Compound  Symmetry  Functional  Result  experimental value
rock salt NaCl  Fm-3m  PET-OMAD-S (machine-learned potential)  Voigt–Reuss–Hill shear modulus 15.34 GPa; VRH-averaged elastic modulus E 38.25 GPa; elastic stiffness constant C11 53.77 GPa; elastic stiffness constant C12 10.94 GPa; elastic stiffness constant C44 12.23 GPa; Poisson's ratio from the Hill-averaged bulk and shear moduli 0.247  shear modulus 14.5 GPa (rock salt, 300 K, Hill average of measured single-crystal elastic constants, Brillouin scattering), Young's modulus 40.1 GPa, C11 49 GPa (NaCl structure, 298 K, adiabatic), C12 12.4 GPa (single crystal, 298 K, adiabatic), C44 12.8 GPa (B1 rocksalt, 300 K, earlier experiment), Poisson's ratio 0.252 (rock salt, 297 K, Hill average from single-crystal constants, resonance)
NdNi2As2  P4/nmm  PBEsol, quasi-harmonic to first order  α_L (directional mean, 300 K, PBEsol) 12.3 ppm/K; mean linear CTE (300–1000 K, PBEsol) 12.9 ppm/K; average Grüneisen parameter at 300 K (PBEsol) 2.00; α_V B_T (300 K, PBEsol) 4.89 MPa/K  -